DFT results

BF$_5$In$_2$ in P-1, No. 2 was studied in HSE06 hybrid DFT, where its calculated band gap E$_g$ equals 2.53 eV.
K3NaF4 in Pm-3m was studied in HSE06 hybrid DFT, where its calculated band gap E$_g$ equals 7.74 eV.
Hg$_3$S$_4$Tl$_2$ in C2/c, No. 15 was studied in HSE06 hybrid DFT, where its calculated band gap E$_g$ equals 2.32 eV. As measured, Hg3S4Tl2 (C2/c) has an optical gap of 2.05 eV (at an unstated temperature).
BFTi in Cmcm, No. 63 was studied in DFT (PBE), where its calculated band gap E$_g$ equals 0.00 eV.
Ba$_2$O$_7$SrZr$_2$ in Cc, No. 9 was studied in r2SCAN meta-GGA, where its calculated band gap E$_g$ equals 3.75 eV.
C$_2$HgMgO$_6$ in R-3, No. 148 was studied in DD-r2SCANH with spin-orbit coupling, where its calculated band gap E$_g$ equals 5.41 eV.
Within r2SCAN+U, LiLaO2 in R-3m is found to have a calculated band gap E$_g$ of 3.60 eV.
CaS$_4$Tl$_2$Zr in C2/c, No. 15 was studied in HSE06 hybrid DFT, where its calculated band gap E$_g$ equals 1.85 eV.
Si(CN2)2 in Pn-3m was studied in HSE06 hybrid DFT, where its calculated band gap E$_g$ equals 5.57 eV.
Within r2SCAN+rVV10, InK$_2$LiSb$_2$ in Ibam, No. 72 is found to have a calculated band gap E$_g$ of 0.70 eV.
Heusler TiAlRu2 in Fm-3m was studied in DFT-LDA, where its calculated band gap E$_g$ equals 0.00 eV.
Within HSE06 hybrid DFT, Se$_4$Tl$_3$V in I-43m, No. 217 is found to have a calculated band gap E$_g$ of 2.38 eV.
Within HSE06 hybrid DFT, CsMgBr3 in P63/mmc is found to have a calculated band gap E$_g$ of 5.30 eV.
Within r2SCAN meta-GGA, CsFI in I4/mmm, No. 139 is found to have a calculated band gap E$_g$ of 2.14 eV.
Within HSE06 hybrid DFT, LiNbO$_6$W in R3, No. 146 is found to have a calculated band gap E$_g$ of 4.46 eV.
Al$_2$AsInP$_2$ in Cmc2$_1$, No. 36 was studied in HSEsol, where its calculated band gap E$_g$ equals 2.22 eV.